r2SCAN+U gives monoclinic MgCoMn3O8 (space group C2/m, no. 12) a hole effective mass at 3° from the a axis of 0.94 m_0, a hole effective mass along b of 2.2 m_0 and a valence-band hole effective mass at an angle of 3° to the reciprocal axis c* of 14 m_0.
HSE06 + spin-orbit coupling gives tetragonal ThSiS (space group I4/mmm, no. 139) a Seebeck coefficient α at 300 K without doping of 57 uV/K, a Seebeck coefficient α at 600 K without doping of 70 uV/K and a Seebeck coefficient α at 900 K without doping of 55 uV/K.
DFT-r2SCAN gives rhombohedral SrCa3S4 (space group R-3m, no. 166) (remark: without LO-TO splitting) a top zone-centre optical mode of 327 cm-1.
DFT-r2SCAN gives an In–vacancy defect pair (InZn–VZn) in ZnSe a pair binding energy (isolated defects minus complex) for In_Zn^+ + V_Zn^- ⇌ (In_Zn–V_Zn)^0 of 0.56 eV and a pair binding energy (isolated defects minus complex) for In_Zn^+ + V_Zn^2- ⇌ (In_Zn–V_Zn)^- of 0.82 eV.
DFT-r2SCAN predicts that monoclinic YScGe2O7 (space group C2, no. 5) (at a temperature of 300 K) has a size of cubic forces relative to harmonic forces in per cent for classical thermal motion of 15.
DFT-r2SCAN predicts that the (100) surface of MoSb2O6 (space group P-1) (ending in Sb over O and O, from the bulk band edges) has an E_vac − E_CBM of 3.6 eV.
r2SCAN with hybrid band edges gives Ba2Ta2O7/GaN (remark: a learned potential made the glass) a band offset VBM(GaN) − VBM(Ba2Ta2O7) of 1.166 eV.
r2SCAN+U predicts that Ba2FeInO6 (space group P4/mmm) has a shortest Fe–O distance of 1.82 Å, a shortest In–O distance of 2.05 Å and a shortest Ba–O distance of 2.85 Å.
DFT-r2SCAN gives orthorhombic Ca3Pt2As3 (space group Cmcm, no. 63) an ε2 at 0.5 eV excluding the intraband (Drude) term of 15, an ε2 at 0.75 eV excluding the intraband (Drude) term of 15, an ε2 at 1 eV excluding the intraband (Drude) term of 9.9, an ε2 at 1.25 eV excluding the intraband (Drude) term of 9.3, an ε2 at 1.5 eV excluding the intraband (Drude) term of 13 and an ε2 at 2 eV excluding the intraband (Drude) term of 14.
r2SCAN+rVV10 shifted to the HSE06 gap predicts that monoclinic Cs3TlNp2Se6 (space group C2/m, no. 12) has a long-wavelength refractive index of 2.47, a high-frequency dielectric constant of 6.11, a n(589 nm) of 2.51, a birefringence Δn at long wavelengths of 0.360, a birefringence at a wavelength of 589 nm of 0.221 and a threshold energy for direct absorption of 1 per micrometer of 1.48 eV.
r2SCAN with HSE06 band edges predicts that As on Ge's site in Sr2GeO4 (space group Fddd) has a PL band width W(300 K) for hole capture by the -1 state of 0.73 eV.
DFT-r2SCAN gives orthorhombic CaAg2 (space group Imma, no. 74) a L* of 90, an a* of -1, a CIELAB b* (+ yellow, − blue) of 2 and a metric chroma C*ab of 3.
TPSS predicts that AlB2-type MnB2 (space group P6/mmm, no. 191) (remark: not the ground state) has a volume of 7 A^3/atom. Experiment gives it a volume of 7.92 Å³/atom (diffraction).
rMS-RPBEl predicts that Mg6NiPtPd4 (space group I4/mmm) (-1.6% uniaxial strain along [001]) has a theoretical E_gap of 0.0 eV.
SevenNet-0 (machine-learned potential) predicts that tetragonal In2Pt (space group I4/mcm, no. 140) has a formation energy of -0.4 eV/atom.
r2SCAN with HSE06's shift predicts that glassy Al0.66Ta0.2Hf0.14Ox (remark: a learned potential made the glass) has a theoretical band gap energy by the Tauc method of 5.067 eV and a n at 633 nm of 1.876.
DFT-r2SCAN predicts that orthorhombic K5Li2NdF10 (space group Pnma, no. 62) has an average atomic basin volume of potassium from Bader analysis of 18.6 Å3, an average atomic basin volume of lithium from Bader analysis of 2.8 Å3, an average atomic basin volume of neodymium from Bader analysis of 15.6 Å3 and an average atomic basin volume of fluorine from Bader analysis of 15.9 Å3.
r2SCAN+rVV10 predicts that Ta3B2(110)/TmTl(110) has a W_sep of 3.21 J m⁻², a minimum distance across the interface d_min of 2.99 Å and a contact potential difference Φ(Ta3B2) − Φ(TmTl) of 1.01 eV.
r2SCAN+U predicts that rhombohedral BaMn2(PO4)2 (space group R-3, no. 148) has a size of the Mn NMR quadrupolar coupling CQ of 7.47 MHz, a highest nuclear quadrupole resonance frequency of manganese of 2.24 MHz, an EFG tensor eigenvalue Vzz for P of -2.91 ×10²¹ V/m² and an asymmetry parameter η of the P EFG tensor of 0.00.
DFT-HSE06 predicts that tetragonal CoGaAlO4 (space group P41, no. 76) has a theoretical smallest direct band-gap energy Eg,dir of 3.63 eV.
DFT-r2SCAN gives LaPtGe2 (space group Cmcm) an a-axis resistivity at 300 K of 22 μΩ·cm, a 300 K resistivity in the b direction of 61 μΩ·cm and a resistivity parallel to c at 300 K of 25 μΩ·cm.
r2SCAN with HSE06 band edges predicts that the Zr vacancy (VZr) in monoclinic Fr2ZrW3O12 (space group C2, no. 5) has an unpaired electron count at charge -4 of 0.00.
r2SCAN with HSE06 band edges gives La on Ca's site in CaCuN (space group P42/mmc) (remark: further charges may be stable) a transition level ε(+/0) measured from the VBM of 1.37 eV and a donor ionization energy (+/0) of 0.01 eV.
DFT-r2SCAN predicts that monoclinic Sc4GeAs2S (space group P2/m, no. 10) has an unscreened intraband plasma energy of 2.36 eV, a smallest principal Drude plasma energy ħω_p of 2.12 eV, a ħω of the lowest plasmon of 17.54 eV, a solar absorptance at zero transmittance of 57 %, a visible light transmittance of a 10 nm film of 34 % and a width of the photon-energy range with hyperbolic dispersion of 0.00 eV.
r2SCAN+U predicts that tetragonal FeSb2O6 (space group P42/mnm, no. 136) has a Fermi-level DOS projected onto Fe 3d orbitals (per eV per Fe atom) of 0.16, a Fermi-level DOS projected onto Sb 5s orbitals (per eV per Sb atom) of 0.002, a Fermi-level DOS projected onto Sb 5p orbitals (per eV per Sb atom) of 0.00 and a Fermi-level DOS projected onto O 2p orbitals (per eV per O atom) of 0.002.
r2SCAN + spin-orbit coupling predicts that trigonal KIrZnH6 (space group P312, no. 149) has a spin splitting of the valence band of 140 meV, a spin-splitting coefficient αVB of 0.48 eV Å and a SOC-induced conduction-band spin splitting of 79 meV.
r2SCAN+rVV10 with HSE06 band edges predicts that F on the Te site (FTe) in orthorhombic Y2TeSe2 (space group Immm, no. 71) has a transition level ε(+/0) measured from the VBM of 2.11 eV and a donor ionization energy (+/0) of 0.03 eV.
DFT-r2SCAN gives monoclinic LaCoC (space group P21/c, no. 14) a bulk modulus B of 121 GPa.
r2SCAN+rVV10 gives cubic Rb2LiYCl6 (space group Fm-3m, no. 225) an average atomic basin volume of rubidium from Bader analysis of 28.8 Å3, an average atomic basin volume of lithium from Bader analysis of 3.5 Å3, an average atomic basin volume of yttrium from Bader analysis of 13.4 Å3 and an average atomic basin volume of chlorine from Bader analysis of 32.4 Å3.
DFT-r2SCAN gives monoclinic Pt3In2Sn2 (space group C2/m, no. 12) a number of 5s electrons per tin atom in filled states of 1.4, a band center ε_5s − EF of occupied Sn states of -7.51 eV, a number of 5p electrons per tin atom in filled states of 2.5 and a band center ε_5p − EF of occupied Sn states of -3.67 eV.
r2SCAN+rVV10 gives Y4SnTe3 (space group I4/mmm) a shortest Y–Sn distance of 3.00 Å and a shortest Y–Te distance of 3.08 Å.
DFT-r2SCAN gives Ac (space group Fm-3m) a Fermi-level DOS projected onto Ac 6d orbitals (per eV per Ac atom) of 1.60 and a Fermi-level DOS projected onto Ac 5f orbitals (per eV per Ac atom) of 0.18.